| Formula | Space group | System | expt. | Functional | Remark | Result |
|---|---|---|---|---|---|---|
| Ti3GaN | #127 | - | - | r2SCAN meta-GGA | - | mean ε2 over 800–2500 nm (interband only, no Drude term) 30 |
| Al2ZrN2 | #12 | - | - | r2SCAN+rVV10 | - | density of states within about 0.4 eV of the Fermi energy 0.239 states/eV per atom |
| Cu2CdGeTe2Se2 | Fmm2 | Se vacancy, in the growth that favours it most | - | r2SCAN+rVV10 with HSE06 band edges | further charges may be stable | defect formation energy E^f for a mid-gap Fermi level 1.74 eV |
| Ca3PClI2 | #123 | - | - | r2SCANh | - | calculated band gap 2.2 eV |
| junction between Si0.53125Ge0.375Sn0.09375 and Ge, (110) orientation, at the in-plane lattice constant of Si0.5Ge0.5 | - | - | - | HSE06 + SOC | - | conduction band step from Si0.53125Ge0.375Sn0.09375 to Ge 0.216 eV; valence band step from Ge to Si0.53125Ge0.375Sn0.09375 -0.330 eV; calculated Eg(Si0.53125Ge0.375Sn0.09375) 0.663 eV; calculated Eg(Ge) 0.548 eV |
| Cu(001)/polar orthorhombic hafnia-structured ZrO2(100) stack | - | - | Cu on ZrO2: work of adhesion = 0.65 J/m² (liquid metal) | r2SCAN+rVV10 | this method failed a lab check: a work of adhesion's change between two substrates | ideal work of separation 1.05 J m⁻²; work of adhesion (lesser of the work of separation and twice the metal surface energy) 1.05 J m⁻²; Young's contact angle 119 degrees |
| CaGa4O7 | #15 | mobile holes (h⁺) | - | r2SCAN + SOC | - | maximum power factor divided by relaxation time at 300 K 11 ×10¹⁰ W/(m K² s); maximum power factor divided by relaxation time at 600 K 14 ×10¹⁰ W/(m K² s); maximum power factor divided by relaxation time at 900 K 14 ×10¹⁰ W/(m K² s) |
| sulvanite-type copper niobium sulfide | - | V(Nb) | - | HSE06 hybrid DFT | further charges may be stable | (0/-1) level relative to the valence band maximum 0.90 eV; (0/-1) level's depth below the conduction band minimum 1.73 eV; (-1/-2) level relative to the valence band maximum 1.64 eV; (-1/-2) level's depth below the conduction band minimum 0.99 eV |
| Tl2RaS2 | R-3m | - | - | r2SCAN+rVV10 shifted to the HSE06 gap | - | static index of refraction (electronic only) 2.68; electronic dielectric constant 7.18; index of refraction at 589 nm 2.99; static electronic birefringence 0.018; 589 nm birefringence 0.027; E_onset (direct absorption, α = 1/μm) 2.66 eV |
| CsBa2SnS4Cl | P21/c | - | - | optB86b-vdW | - | lattice constant a 9.985 Å; b 8.822 Å; unit-cell edge length c 12.495 Å; β 90.82 degrees |
| Ga2P3O9F3 | #176 | - | - | r2SCAN meta-GGA | - | Fröhlich α (electrons) 2.54; Eb (electron polaron) 179 meV; electron-polaron mass m_pol 0.92 m0; hole Fröhlich coupling constant 14.5; ⟨ħω_LO⟩ 68 meV |
| Na2YAcSe4 | #10 | - | - | r2SCAN+rVV10 | - | electron effective mass me* at 6° from c 0.45 m0; effective mass of electrons along the crystallographic b axis 0.54 m0; me* at 6° from the (100) plane normal 0.82 m0 |
| MnTi2SbO8 | #65 | - | - | r2SCAN+U | - | shear modulus of elasticity 91.3 GPa; E-modulus 238 GPa; Poisson's coefficient ν 0.30; density 5.11 g cm⁻³; bulk modulus of elasticity 199 GPa; elastic anisotropy (universal index) 2.1 |
| P42/mnm IrO2(110) on Pm-3m ZrRh3(100), fit 2 | - | - | - | r2SCAN+rVV10 | - | ideal work of separation 3.77 J m⁻²; shortest distance across the interface 2.09 Å; work function of IrO2 minus that of ZrRh3 1.46 eV |
| Ca2BiO2(AsO4) | #36 | electrons in the conduction band | - | r2SCAN + SOC | - | maximum power factor divided by relaxation time at 300 K 9.7 ×10¹⁰ W/(m K² s); maximum power factor divided by relaxation time at 600 K 19 ×10¹⁰ W/(m K² s); maximum power factor divided by relaxation time at 900 K 24 ×10¹⁰ W/(m K² s) |
| two-layer pseudowollastonite (calcium metasilicate) | - | - | - | r2SCAN meta-GGA | - | magnetic moment 0.0 μB/atom |
| diamond (carbon) | - | Mg(C)–H(i) | - | HSE06 hybrid DFT | - | complex binding energy ((Mg(C)–H(i)) (q = +1) from Mg(C) (q = 0) + H(i) (q = +1), positive means attraction) 3.26 eV; complex binding energy ((Mg(C)–H(i)) (q = 0) from Mg(C) (q = 0) + H(i) (q = 0), positive means attraction) 3.61 eV; complex binding energy ((Mg(C)–H(i)) (q = -1) from Mg(C) (q = -1) + H(i) (q = 0), positive means attraction) 3.70 eV |
| Na2ZnGe2S6 | Cc | holes | - | r2SCAN + SOC | - | thermoelectric power (TEP) at 900 K with doping of 1e+18 per cubic centimetre 745 μV/K; thermoelectric power (TEP) at 900 K with doping of 1e+19 per cubic centimetre 547 μV/K; thermoelectric power (TEP) at 900 K with doping of 1e+20 per cubic centimetre 350 μV/K; thermoelectric power (TEP) at 900 K with doping of 1e+21 per cubic centimetre 164 μV/K |
| Ca2Zn7Ga(112) surface | #115 | - | - | r2SCAN meta-GGA | - | surface energy γ 0.9 J m⁻² |
| RbK2Mn2F7 | I4/mmm | - | - | r2SCAN+U | - | valence-band separation Ev1 − Ev2 within the VBM spin channel 0.00 eV |
| SrWO4 (strontium tungstate) | #125 | - | - | a hybrid's calculation of manganese's light (HSE06 ΔSCF on r2SCAN+U's structure, scaled to measurement) | - | emission energy Eem of Mn²⁺ 2.2 eV |
| scheelite-type yttrium orthovanadate(101) surface | #88 | 13.7 Å thick | - | HSE06 hybrid DFT | - | VBM depth below vacuum 6.9 eV |
| Rb4HgAs2 | #166 | - | - | HSE06 hybrid DFT | - | calculated band gap 1.2 eV |
| CsKGeSeS2 | C2/m | - | - | r2SCAN+rVV10 | - | mean net atomic charge of Cs from Bader analysis 0.81 e; mean net atomic charge of K from Bader analysis 0.83 e; mean net atomic charge of Ge from Bader analysis 1.30 e; mean net atomic charge of Se from Bader analysis -0.93 e; mean net atomic charge of S from Bader analysis -1.01 e |
| PuIn3 | P4/mmm | +2.4% biaxial strain in the (001) plane | - | r2SCAN+SOC | not the ground state | density of states within about 0.4 eV of the Fermi energy 0.966 states/eV per atom; largest single-site spin moment (m_max) 5.062 μ_B; maximum absolute site-resolved orbital moment m_orb 1.723 μ_B |
| K3AlAs2 | #2 | K(i) | - | r2SCAN+rVV10 with HSE06 band edges | - | number of singly occupied orbitals in the +1 charge state 0.00; number of singly occupied orbitals in the 0 charge state 1 |
| Eu2Pd2Al | #43 | - | - | DFT (PBEsol) | - | magnetic moment 2.8 μB/atom |
| NbCrMn | #74 | - | - | r2SCAN meta-GGA | - | convex hull distance ΔE_hull 92 meV/atom; cohesive energy 4.31 eV/atom; density 7.94 g cm⁻³ |
| MgAgGa14 | P4/mmm | - | - | r2SCAN meta-GGA | - | formation energy from the elements 0.1 eV/atom |
| WCoP2 | #194 | - | - | r2SCAN meta-GGA | - | largest phonon frequency in the Brillouin zone 439 cm-1; average phonon frequency 264 cm-1; Debye temperature from the mean phonon frequency 506 K; maximum phonon gap width Δω_max 57 cm-1; vibrational energy at 0 K 49.1 meV/atom; heat capacity per unit mass at constant volume and 298 K 0.282 J g⁻¹ K⁻¹ |
| Fe7Co4Ga(12-1) surface | #2 | - | - | r2SCAN meta-GGA | - | WF 4.8 eV |
| ordered Ta0.8Nb0.2Mo | #123 | - | - | r2SCAN meta-GGA | - | ε2 at 3 eV excluding the intraband (Drude) term 20; ε2 at 5 eV excluding the intraband (Drude) term 19 |